MgZn3O4 in Cm by DFT-r2SCAN -> static dielectric constant 8
SnGe4Se2Te3 in R3m, (11-20) surface, 4.1 Å film by DFT-HSE06 -> surface ionization energy 5.0 eV
MoVS3Se in Pm, sheet, 1 layer by DFT (LDA) -> theoretical band gap 0.0 eV
Y3CBi in Cmmm by DFT-r2SCAN -> net magnetic moment 0.0 μB/atom
CsZnBe2F8 in R-3 by DFT-HSE06 -> theoretical least direct gap 0.57 eV
NaLu2NbO6 in R3, R3 order with 25% unlike pairs by DFT-PBEsol -> energy relative to the R3 order with 100% unlike pairs 13.69 meV/atom
Rb3AuCl2 in I4/mmm by r²SCAN+rVV10 -> energy above hull 51 meV/atom, cohesive energy 3.04 eV/atom, density 3.95 g/cm³, formation energy with spin-orbit coupling -1.534 eV/atom
BaBi2Se4 in Cmcm, (130) surface plane, BaSe-terminated, with 2 Se beneath, from the bulk band edges by r²SCAN+rVV10 -> surface ionization energy 4.8 eV
Ir2Pt in P-3m1 by Eliashberg theory (on r²SCAN's linear response, with PBEsol's spin-orbit correction) -> Sommerfeld coefficient γ in r2SCAN, with any correction for spin-orbit coupling 11.53 mJ/(mol K²), superconducting temperature by anisotropic Eliashberg theory in r2SCAN, with any correction for spin-orbit coupling 1.2 K, electron-phonon coupling λ 0.49, superconducting temperature by isotropic Eliashberg theory 1.1 K, London penetration depth without defects in r2SCAN, with any correction for spin-orbit coupling 32 nm, coherence length without defects in r2SCAN, with any correction for spin-orbit coupling 456 nm
Li2Ba2B15 in P4/mmm by DFT-r2SCAN -> shear modulus 138 GPa, Young's modulus 316 GPa
Zr2CuSb in P21/m by DFT-r2SCAN -> states at the Fermi level 0.71 per eV per atom
Cs4TlPu3O12 in C2/m by DFT-r2SCAN -> effective density of valence states at 300 K 1.5e+20 per cm³, distance to the next valence band of its spin 0.06 eV, distance to the valence top of the other spin 0.56 eV
AgFe2Se3 in Pnma by DFT-r2SCAN -> theoretical least direct gap 0.86 eV
Mg2SeS in Pmc2_1 by DFT-PBEsol -> onset of strong absorption (10 per μm) 4.212 eV, reflectance at 589 nm 16.18 %, refractive index at 589 nm 2.345, extinction coefficient at 589 nm 0.000, refractive index at 193 nm 2.135, extinction coefficient at 193 nm 1.629
Ti6Ta2Mo in P-3 by DFT-r2SCAN -> unscreened plasma energy of free electrons 2.22 eV, least unscreened plasma energy over polarisations 1.92 eV, lowest plasmon 9.65 eV, plasmonic quality −ε1/ε2 at 633 nm 0.19, sunlight absorbed by an opaque piece 38 %, daylight through a 10 nm film 18 %
Ta2ReB2 in P4/mbm, (211) surface plane by DFT-r2SCAN -> surface energy 3.3 J/m2
Cd5ZnSe5Te in P3 by DFT-HSE06 -> theoretical smallest direct gap 1.518 eV
Mg2Ga2SeS4 in P-3m1, at 300 K by r²SCAN+rVV10 -> median speed (heat carriers along the best direction) 2.2 km/s, median lifetime (heat carriers along the best direction) 15 ps
InSb-I by SCAN (remark: without LO-TO splitting) -> highest zone-center phonon frequency 174 cm-1; vs measured: highest zone-centre phonon 180 cm⁻¹ (zinc blende, Raman spectroscopy)
CdSnGeO2Br2 in Cm by r²SCAN+rVV10 -> formation energy -1.2 eV/atom
Tl2Sc2USe6 in C2/m by r²SCAN+rVV10 -> magnetisation 0.074 T
LiAgHfTe3 in P2_1/m by r²SCAN+rVV10 -> field gradient Vzz (Li) 0.097 ×10²¹ V/m², field gradient's asymmetry (Li) 0.11, quadrupole coupling size (Li) 0.094 MHz, highest NQR line (Li) 0.047 MHz, field gradient Vzz (Ag) -2.82 ×10²¹ V/m², field gradient's asymmetry (Ag) 0.55
V2MnCo2NiSb3 in Imm2 by DFT-r2SCAN -> bulk modulus 127 GPa
CuPN2 in I-42d, (101) surface plane, terminated by a half layer of Cu, with N beneath, from the bulk band edges by DFT-HSE06 -> surface ionization energy 6.4 eV